Simulation summary

* Ti2GeH (I4/mcm): r²SCAN mean imaginary part of the interband dielectric function from 800 to 2500 nm 25
* Sr2NiH5 (I4mm): r2SCAN shifted to the HSE06 gap calculated absorption edge offset above E_g 0.02 eV, photon energy at which the direct absorption coefficient reaches 10 μm⁻¹ 1.68 eV, direct-transition absorption coefficient α(589 nm) 17 per μm, ideal solar cell efficiency for a 0.5 μm thick absorber with direct absorption only 30.0 %
* ZrSe2 (P21/m): r²SCAN rms displacement of Zr along the a axis at 298 K 0.092 Å, root mean square displacement (RMSD) of Zr along the crystallographic b axis at 298 K 0.083 Å, root-mean-square displacement of zirconium along the c axis at 298 K 0.090 Å, rms displacement of Se along the a axis at 298 K 0.091 Å, root mean square displacement (RMSD) of Se along the crystallographic b axis at 298 K 0.095 Å, root-mean-square displacement of selenium along the c axis at 298 K 0.083 Å
* LaMg2Ni9 (R-3m), (10-11) surface, ending in half a plane of La over Ni: r²SCAN γ_surf 1.76 J/m^2
* AlV4S8 (F-43m): r²SCAN number of 3p electrons per aluminum atom in filled states 1.6, number of 3d electrons per vanadium atom in filled states 3.7, E_F-referenced center of mass of the occupied V 3d partial DOS -2.79 eV, number of 3p electrons per sulfur atom in filled states 4.6, E_F-referenced center of mass of the occupied S 3p partial DOS -3.95 eV
* (NOF2)(BF4) (P1): r2SCAN+rVV10 cell volume per atom 11.5 Å3/atom
* Cs2Y2NpSe6 (C2/m): r2SCAN+rVV10 avg. Bader charge (Cs) 0.80 e, avg. Bader charge (Y) 1.97 e, avg. Bader charge (Np) 1.92 e, avg. Bader charge (Se) -1.24 e
* half-Heusler HoNiSb (100) covered by cubic ZrIr3 (100): r2SCAN+rVV10 (remark: this method failed a lab check: work of separation) separation work 3.69 J/m^2
* K3PO4 (Pnma): r²SCAN number of 3p electrons per potassium atom in filled states 6.0, occupied K 3p band center relative to the valence band maximum -11.93 eV, number of 3p electrons per phosphorus atom in filled states 1.1, occupied P 3p band center relative to the valence band maximum -4.27 eV, number of 2p electrons per oxygen atom in filled states 5.1, occupied O 2p band center relative to the valence band maximum -1.97 eV
* weberite-type Ag2Te2O7, (101) face, outermost layer 2 O, subsurface 2 O and AgTe3: r²SCAN work function 6.05 eV
* Na2InPuBr6 (R3): r2SCAN+U E_VBM − E_VBM(opposite spin) 0.14 eV, opposite-spin conduction band edge above the CBM 1.72 eV
* hexagonal gallium nitride: G₀W₀@r2SCAN calculated G0W0 band gap 3.51 eV; vs experiment: band gap 3.51 eV (wurtzite, 2 K)
* chalcopyrite silver gallium telluride, temperature: 300, bands: hse06, carriers: electrons, doping: 19: r2SCAN's bands fitted to HSE06's (with spin-orbit coupling) HSE06+SOC band gap of the bands used 1.06 eV
* AgAlSnS4 (Imma), electrons: r2SCAN + SOC (remark: The undoped crystal's own electrons and holes change the coefficient by 10 μV/K or more up to 10¹⁸ per cm³ at 900 K, and the second set's often at heavier doping and lower temperature too. Those values hang on the gap, and on giving electrons and holes the same relaxation time. r2SCAN usually makes a gap too narrow. HSE06 gives these bands a gap of 1.41 eV) S at carrier concentration 1e+18 cm⁻³ and T = 300 K -310 uV/K, S at carrier concentration 1e+19 cm⁻³ and T = 300 K -135 uV/K, S at carrier concentration 1e+20 cm⁻³ and T = 300 K -38 uV/K
* IrRhGa4 (P4/mmm): MS-B86bl ΔH_f -0.44 eV/atom
* SnAs4Se7 (P-3m1): r2SCAN+rVV10 shifted to the HSE06 gap ordinary index n_o at 589 nm (E ⊥ c) 5.86, n_c(589 nm) 7.72